DFT results

- Zr5Tl3Sb in P63/mcm, #193: a learned potential, Reuss's bound at 300 K, on a structure that the potential relaxed and DFT didn't MLFF Reuss bound on the bulk modulus at T = 300 K 99.7 GPa
- β-titanium trichloride: r²SCAN+U+rVV10 ρ 2.62 g cm⁻³ [experiment: TiCl3 (hexagonal): density = 2.64 g/cm³ (298 K)]
- CsCl-type RuSi in Pm-3m, -3% uniaxial strain along [110], other dimensions held: PET-MAD-S 1.6 (machine-learned potential) (remark: without LO-TO splitting) top zone-centre optical mode 305 cm-1
- zirconium digermanide in Cmcm, #63, +3.6% [100] uniaxial strain: MACE-MPA-0 (machine-learned potential) cell volume per atom 18.5 Å3/atom [experiment: unstrained ZrGe2 (Cmcm): volume = 17.78 Å³/atom (diffraction)]
- lead bismuth oxyiodide in Cmcm, #63: optB86b-vdW cell volume per atom 22.5 Å3/atom
- LiSbS2 in Fdd2, #43: hybrid DFT (HSE06) calculated direct band gap 1.11 eV
- MoReSe4 in C2/m, #12, 2D slab, layer count 2: r²SCAN+rVV10 cleavage energy E_cl 0.40 J/m^2
- L12 ZrIr3 in Pm-3m: DFT-LDA cell volume per atom 14.9 Å3/atom [experiment: volume = 15.33 Å³/atom (diffraction)]
- Mn4Pt5 in I4/mmm: DFT (PBE) ρ 15.00 g cm⁻³, energy above the lowest-energy combination of other phases 8 meV/atom, crystal binding energy relative to isolated atoms 5.25 eV per atom, electronic density of states at the Fermi level N(E_F) 0.38 per eV per atom
- K3IO in Pm-3m, #221: HSE06@PBE calculated smallest direct gap 2.639 eV
- IrNi in P-3m1, #164: DFT (r2SCAN) electronic density of states near the Fermi level (within about 0.2 eV) 1.076 states/eV per atom, average electron speed at the Fermi level 3.281 10⁵ m/s, spin polarization P close to the Fermi level -15.97 %, maximum spin magnetic moment on a single atom 0.762 μB
- AgP2BiSe6 in R-3, #148, 2D slab, layer count 3: r²SCAN+D3(BJ) cleavage energy E_cl 0.31 J/m^2